## Al(N₃)₃ (space group R-3m, no. 166), start: HSE06
derived from G₀W₀@HSE06 results
Eg(G0W0) − Eg(HSE06): 3.01 eV

## La₂YMg₃ (space group P4/mmm, no. 123)
r²SCAN results
second-order elastic constant C11: 47.1 GPa
second-order elastic constant C12: 31.7 GPa
second-order elastic constant C13: 31.0 GPa
second-order elastic constant C33: 48.1 GPa
second-order elastic constant C44: 37.3 GPa
second-order elastic constant C66: 40.2 GPa

## Zn(NH3)CO3 (space group Pna21)
r²SCAN+rVV10 results
slope of ω(P) for the highest-energy phonon: 1.8 cm-1/GPa
Grueneisen coefficient of the highest-lying vibrational mode: 0.01
incompressibility: 23 GPa

## Ba₂HfS₄(001) with a SrSe(100) overlayer
r²SCAN+rVV10 results
separation work: 0.418 J/m2
shortest film–substrate distance: 3.13 Å
interface dipole (ID): 0.156 eV

## LaAs2 (space group P21/c), (102) surface, ending in LaAs2 over LaAs2, from the bulk band edges
r²SCAN+rVV10 results
E_vac − E_CBM: 3.32 eV

## fluorite-type PtIn₂
r²SCAN results
ΔVZP/V_static: 0.31 % of volume
average atomic volume at 300 K: 22.13 Å3/atom
density at 300 K: 10.62 g/cm3
static-lattice bulk modulus: 107 GPa
incompressibility at 0 K: 106 GPa
incompressibility at 300 K: 102 GPa
expt.: volume = 21.48 Å³/atom (diffraction), density = 10.94 g/cm³ (damiaoite, given as specific gravity)

## ScAlN₂ (space group R3m, no. 160), (0001) in-plane biaxial strain of +3%
r²SCAN results
strain along the (0001) plane normal: -1.700 %

## FeRh₄CuGa₂ (space group P4/mmm, no. 123)
r²SCAN results
Fe–Rh nearest-neighbor distance: 2.58 Å
Rh–Cu nearest-neighbor distance: 2.58 Å
Rh–Ga nearest-neighbor distance: 2.58 Å